Calculated properties

When HfZrNb2Ge2 [I4mm, tetragonal] is calculated with PBEsol+DMFT, the electronic heat capacity coefficient γ is 7.254 mJ/(mol K²). We ran PBEsol+DMFT on Mn3P [I-4] (+0.8% uniaxial strain along [001]) and found that its electronic heat capacity coefficient γ is 26.840 mJ/(mol K²). Experimentally, unstrained Mn3P (I-4) has a Sommerfeld coefficient of 104 mJ/(mol K²).